DFT results

1. Ni2MoO6 (P-31m, #162): r²SCAN+U mass per unit volume 5.87 g/cm^3, E_hull (compound itself excluded from the hull) 120 meV/atom
2. Y2CoGa8 (P4/mmm): r²SCAN λ 0.45, share of the total EPC constant due to the three lowest-frequency phonon branches 19 %, critical temperature for superconductivity 0.55 K, Tc^aniso 0.71 K, Tc (McMillan) 0.65 K, Tc (Allen-Dynes) 0.66 K
3. Ba2Zn5Si (Cmcm, #63): r²SCAN λ at the reflectance dip 440 nm, reflectivity at the bottom of the spectral dip 48 %
4. ScAuAl2 (Cmcm, #63): r²SCAN ε2 at 0.5 eV excluding the intraband (Drude) term 52, ε2 at 0.75 eV excluding the intraband (Drude) term 34, ε2 at 1 eV excluding the intraband (Drude) term 26, ε2 at 1.25 eV excluding the intraband (Drude) term 20, ε2 at 1.5 eV excluding the intraband (Drude) term 20, ε2 at 2 eV excluding the intraband (Drude) term 20
5. FrRbH2 (P4/mmm, #123): r²SCAN+rVV10 nearest-neighbour Fr–H distance 3.11 angstrom, nearest-neighbour Rb–H distance 3.11 angstrom
6. MgLaSi2 (I41/amd, #141), point defect Zr_La, 1/8 substitution: PBEsol cell length a 4.238 angstrom, c-axis lattice parameter 36.64 angstrom, avg. dopant–NN distance (14 neighbors) 3.283 angstrom, per-atom volume change ΔV/V0 -2.041 %
7. Na2Zn2Si2O7 (Ama2, #40), T = 600 K: r²SCAN intragranular κ_lat along the a axis (grain size 100 nm) 1.5 W/m-K, lattice thermal conductivity along the b axis within a single 100 nm grain 1.2 W/m-K, lattice thermal conductivity along the c axis within a single 100 nm grain 1.4 W/m-K
8. Y2Ni4In3 (Cmce, #64): r²SCAN main component Vzz of the EFG tensor at Y 6.50 ×10²¹ V/m², quadrupole asymmetry parameter for yttrium 0.35
9. amorphous Ga13Se55Te32: r²SCAN+rVV10 (remark: a learned potential made the glass) dens. 4.97 g/cm^3
10. In3PaSn2Te6 (C2/m, #12): r²SCAN+rVV10 main component Vzz of the EFG tensor at Sn -2.14 ×10²¹ V/m², quadrupole asymmetry parameter for tin 0.40
11. tetragonal cesium lead bromide, (001) biaxial strain, ε = -1.2%: r²SCAN volume 40 Å^3/atom; vs observed: unstrained CsPbBr3 (Pnma): volume = 39.83 Å³/atom (diffraction)
12. CaLa2SbN (P4/mmm): r²SCAN+rVV10 Re(ε) at 633 nm 0.16, imaginary part of the dielectric function at 633 nm 2.5
13. CdHg5S4Te2 (P3m1, #156), uniaxially strained by +1% along [11-20]: PET-MAD-S 1.6+D3(BJ) (machine-learned potential) (remark: without LO-TO splitting) maximum zone-center phonon frequency (no LO-TO splitting) 280 1/cm
14. LiPbP3O9 (P-1, #2), T = 300 K: r²SCAN third-order force as a percentage of the second-order force for classical thermal displacements 13
15. Pt2Cu2Au (Cmmm, #65): r²SCAN worst-axis resistivity scaling figure of merit ρ0 × λ 12.4 ×10⁻¹⁶ Ω m²
16. Ba2Pd6ZnB (R-3m, #166): r²SCAN elastic constant C11 132 GPa, elastic constant C12 66.1 GPa, elastic constant C13 71.6 GPa, elastic constant C33 119 GPa, elastic constant C44 29.8 GPa, elastic constant C14 -9.1 GPa
17. LiUF5 (I41/a, #88): r²SCAN+U NV (300 K) 5.7e+20 cm^-3, separation of the two highest valence bands in the VBM spin channel 0.00 eV
18. Mn2GeO4, (010) film, about 14 Å thick, with Zn for the outermost Mn: r²SCAN conduction band minimum below the vacuum level 4.2 eV
19. Ca2CuP2 (C2/m, #12): r²SCAN reflectivity for light of wavelength 450 nm 39 %, reflectivity for light of wavelength 550 nm 37 %, reflectivity for light of wavelength 633 nm 34 %, reflectivity for light of wavelength 650 nm 35 %
20. MnP2O8 (C2/c, #15): r²SCAN+U and HSE06 electronic dielectric constant 3.45, ionic dielectric constant 3.75, index of refraction 1.86, n_max − n_min 0.215, sub-bandgap reflectance 0.090, electronic polarisability 14.6 Å³ per formula unit
21. SrW5Ge3 (Pmma, #51): r²SCAN magnetic moment per atom 0.0 μ_B/atom
22. C10H16O2 (Cc, #9): HSE06 calculated energy gap 5.3 eV
23. Cr2V2OF6 (Fd-3m, #227): r²SCAN+U convex hull distance ΔE_hull 169 meV/atom, mass per unit volume 4.28 g/cm^3
24. ZnSeF (100) (C2, #5), film thickness 10.2 Å: r²SCAN+D3(BJ)-ATM surface ionization energy 5.9 eV